Calculated properties

At the HSE06 hybrid DFT level, ZrCuGa₂ (P4/mmm) (at 1.5 GPa) shows a volume of 16.0 Å³/atom. According to r²SCAN+rVV10, Si₂H₇NS (Cc) has a volume of 11.9 Å³/atom. According to r²SCAN+rVV10, ScTe (Fm3̄m) has a volume of 25.1 Å³/atom. In the lab, ScTe (P63/mmc) shows a volume of 24.71 Å³/atom (293 K, diffraction). At the r2SCAN meta-GGA level, Ba₂Cu₂PuS₅ (C2/m) shows a volume of 23.3 Å³/atom. According to PET-OMat-S (machine-learned potential), PdNi₃B₂ (Fmm2) has a volume of 9.6 Å³/atom. According to r2SCAN meta-GGA, Pt3Ni3Ge4 (Cm) (at 5 GPa) has a volume of 14.2 Å³/atom. At the DFT-LDA level, HfGeO₄ (Pmmm) shows a volume of 10.9 Å³/atom. In the lab, HfGeO4 (I41/a) shows a volume of 10.34 Å³/atom (diffraction). At the r2SCAN meta-GGA level, Ti₂MoAu (P4/mmm) shows a volume of 16.2 Å³/atom. At the MACE-MPA-0 (machine-learned potential) level, NbMoN (P31m) shows a volume of 13.0 Å³/atom. According to r2SCAN meta-GGA, Ir₃Si (I4/mcm) ((001) biaxial strain, ε = +3%) has a volume of 14.2 Å³/atom. According to r2SCAN meta-GGA, Pt₃Cu₅ (Cmmm) has a volume of 13.0 Å³/atom. At the DFT-LDA level, WMo₂Se₂Te₄ (P6̄m2) ((0001) biaxial strain, ε = -4.5%) shows a volume of 21.6 Å³/atom. At the DFT (PBEsol) level, RuRh₂In₂Ga (I4/mmm) shows a volume of 15.3 Å³/atom. At the PET-OMAD-S+D3(BJ) (machine-learned potential) level, β-Ga₂Se₃ (Cc) shows a volume of 23.0 Å³/atom. As measured, it has a volume of 24.56 Å³/atom (diffraction). At the r2SCAN meta-GGA level, Mo2RuSi (Immm) shows a volume of 14.0 Å³/atom. At the r2SCAN meta-GGA level, Ag₃ZnF₈ (Cm) shows a volume of 16.4 Å³/atom. According to MACE-MPA-0 (machine-learned potential), Li₂GeSe₃ (Cm) has a volume of 24.7 Å³/atom. According to HSE06 hybrid DFT, Cu3Au-type Pd₃Sn has a volume of 16.1 Å³/atom. Experiment gives it a volume of 15.71 Å³/atom (diffraction). According to r2SCAN meta-GGA, Zr₄RhBi₂ (I4/mcm) has a volume of 23.9 Å³/atom. At the PET-OMat-S (machine-learned potential) level, NiCu₃ (Cmmm) shows a volume of 11.5 Å³/atom. At the PET-OMat-S (machine-learned potential) level, MgTi₂Mo (P4/mmm) shows a volume of 18.0 Å³/atom. At the rVV10 level, ZnPbSi₄N₂ (P6̄m2) shows a volume of 17.1 Å³/atom. At the r²SCAN+U+rVV10 level, CsRb₂FeCl₅ (I4/mcm) shows a volume of 30.7 Å³/atom. According to r2SCAN meta-GGA, GdRh₄B₄ (P4₂/nmc) has a volume of 11.7 Å³/atom.